First-principles data

At the an optimally tuned hybrid level, H30Si14C6O25 (P321) shows a calculated bandgap energy of 10.6 eV.
According to DFT-r2SCAN, potassium zinc scandium telluride (KZn2ScTe4) (P-3m1) has an ion-clamped dielectric constant of 7.36, a frequency of the lowest-lying optical mode of 33 1/cm, a highest zone-centre phonon wavenumber with the longitudinal-optical (LO) correction of 253 1/cm, a maximum refractive index n over all polarization directions of 2.82 and a largest principal value of Z*(Sc) of 4.45 e.
Experiment gives Ga2S3 (Cc) a band gap of 3.2 eV. At the DFT-PBEsol level, Ga2S3 (C2/m) shows a calculated minimum direct energy gap of 0.608 eV.
At the DFT-HSE06 level, Rb2KBi (P63/mmc) shows a calculated lowest direct bandgap of 0.45 eV.
According to WC, Rb4IF3 (Pm-3m) has an average electron effective mass of 0.47 mₑ.
Measurements on SrMoO4 (I41/a) find a highest zone-centre phonon of 887 cm⁻¹ (powder, Raman). At the DFT-PBEsol level, scheelite-type strontium molybdate(VI) (remark: without LO-TO splitting) shows an ω_max(Γ) of 881 1/cm.
At the r2SCAN+rVV10 level, PbSb2O6-type calcium metaantimonate (P-31m) (remark: without LO-TO splitting) shows an ω_max(Γ) of 671 1/cm.
At the DFT-PBEsol level, cadmium zinc selenide (CdZnSe2) (P-4m2) (uniaxially strained by -2% along [001]) shows an elastic stiffness coefficient c33 of 74.29 GPa, an elastic stiffness coefficient c44 of 28.61 GPa, a total energy per atom referenced to zero strain of 1.159 meV atom⁻¹, a ν_VRH of 0.346, a vL (polycrystal) of 3.946 km/s and a transverse sound velocity vt of the polycrystalline aggregate of 1.914 km/s.